Computed values

* hexagonal copper(I) thiocyanate (space group P63mc, #186), H interstitial defect (H_i): r2SCAN with HSE06 band edges zero phonon line (electron capture at charge 0) 2.03 eV, relaxation energy (electron capture at charge 0) 0.38 eV, mean phonon energy (electron capture at charge 0) 86 meV, classical barrier to nonradiative capture (electron capture at charge 0) 1.77 eV, emission peak if radiative (electron capture at charge 0) 1.64 eV, emission width at 300 K (electron capture at charge 0) 0.44 eV
* cuprite cuprous oxide: r2SCAN static dielectric constant 9.2 [observed: static permittivity 7.11]
* P-copper(I) tetrathiomolybdate, conduction-band electrons: r2SCAN with spin–orbit coupling (remark: The undoped crystal's own electrons and holes change the coefficient by 10 μV/K or more up to 10¹⁸ per cm³ at 900 K, and the second set's often at heavier doping and lower temperature too. Those values hang on the gap, and on giving electrons and holes the same relaxation time. r2SCAN usually makes a gap too narrow. HSE06 gives these bands a gap of 1.82 eV) highest power factor over relaxation time (300 K) 13 ×10¹⁰ W/(m K² s), highest power factor over relaxation time (600 K) 30 ×10¹⁰ W/(m K² s), highest power factor over relaxation time (900 K) 39 ×10¹⁰ W/(m K² s)
* chalcopyrite silver aluminum sulfide (space group I-42d, #122): MACE-MPA-0+D3(BJ) (machine-learned potential) volume 20.9 Å³/atom [observed: volume 20.80 Å³/atom (diffraction)]